trigonal RbKCuF6 (P312) by r2SCAN -> volume 19.1 Å³ per atom
hexagonal CsLuSe2 (P63/mmc) by r2SCAN+rVV10 -> volume 30.5 Å³ per atom
In3Al2Ga2P2As5 (Cm) by PBEsol -> volume 24.2 Å³ per atom
monoclinic Ca2Cu3PdGe2P2 (C2), +0.8% equibiaxial strain in (001) by SevenNet-0 (machine-learned potential) -> volume 17.2 Å³ per atom
tetragonal Ce2Mn2SiGe (P4mm) by HSEsol -> volume 18.1 Å³ per atom
tetragonal Ta16Cu2Au2AlGa3 (I422), at 1.5 GPa by PBEsol -> volume 16.6 Å³ per atom
tetragonal Sc3LiAl2 (P4/mmm) by HSE06 -> volume 19.9 Å³ per atom
orthorhombic Ba6Ni7F26 (Immm) by r2SCAN+U -> volume 13.8 Å³ per atom
orthorhombic MnFePo2 (Pccm) by r2SCAN+rVV10 -> volume 28.4 Å³ per atom
cubic ScHfNiCu (F-43m) by r2SCAN -> volume 16.2 Å³ per atom
trigonal Cu3WSe5 (P-3) by r2SCAN+rVV10 -> volume 20.6 Å³ per atom
tetragonal In2AlAs2Sb (I-4m2) by HSE06 -> volume 28.4 Å³ per atom
tetragonal MnPd2Ag (P4/mmm), at 16 GPa by HSE06 -> volume 14.3 Å³ per atom
triclinic ZnIn2S2Se2 (P1), at 8 GPa by r2SCAN+SOC -> volume 22.2 Å³ per atom
monoclinic Sr2H4SeS3 (Cm) by PET-MAD-S 1.6+D3(BJ) (machine-learned potential) -> volume 22.3 Å³ per atom
monoclinic Ag3InCl7 (Cm) by r2SCAN+rVV10 -> volume 25.3 Å³ per atom
cubic Be4TeO7 (F-43m) by r2SCAN -> volume 9.1 Å³ per atom [lab value: volume 9.06 Å³/atom (diffraction)]
tetragonal Li2NpPuN4 (I-4m2) by r2SCAN -> volume 13.0 Å³ per atom
monoclinic FeAsO4 (P21/c) by r2SCAN -> volume 12.5 Å³ per atom [lab value: volume 12.36 Å³/atom (diffraction)]
triclinic Mg2CrWO6 (P1) by r2SCAN+U -> volume 10.3 Å³ per atom
tetragonal ZrTiNb4Cd2 (P-4m2), m/n superlattice, m = 1, n = 1 by HSE06 -> volume 18.7 Å³ per atom
tetragonal Mg2CuAgSb2 (I-4c2) by r2SCAN -> volume 21.0 Å³ per atom
trigonal Li2CeAgBi2 (P-3m1) by r2SCAN -> volume 24.0 Å³ per atom
K4Ag2SbBi (Amm2) by r2SCAN -> volume 34.9 Å³ per atom